DFT results

CoSmSb2 (P4/nmm, #129) was studied in r2SCAN, where its K_0 equals 76 GPa.

Within r2SCAN, ZnCo6P4 (P-6m2, #187) is found to have a K_0 of 219 GPa.

Ga4Mg7La3 (C2/m, #12) was studied in r2SCAN, where its K_0 equals 51 GPa.

IrMn3 (I4/mmm, #139) was studied in r2SCAN, where its K_0 equals 133 GPa.

Measurements on Ca2SiO4 (P21/c) find a bulk modulus of 103 GPa (powder). Within r2SCAN, Ca2SiO4 (C2/c, #15) is found to have a K_0 of 77 GPa.

Within r2SCAN+U, VMnF5 (C2/c, #15) is found to have a K_0 of 87 GPa.

Pt2Nb (I4/mmm, #139) was studied in r2SCAN, where its K_0 equals 255 GPa.

Within r2SCAN, ZnNi2W (P4/mmm, #123) is found to have a K_0 of 215 GPa.

Within r2SCAN, Ho4Na5Si4O16F (I-4, #82) is found to have a K_0 of 121 GPa.

Within PET-MAD-S 1.6 (machine-learned potential), Bi2TiHf3As2 (P-3m1, #164) (P-3m1 ordering, 50% unlike pairs) is found to have a K_0 of 104 GPa.

Within SevenNet-0 (machine-learned potential), Cd6S5Se (P31m) is found to have a K_0 of 50 GPa.

La2Ga3 (Cmcm) was studied in r2SCAN, where its K_0 equals 59 GPa.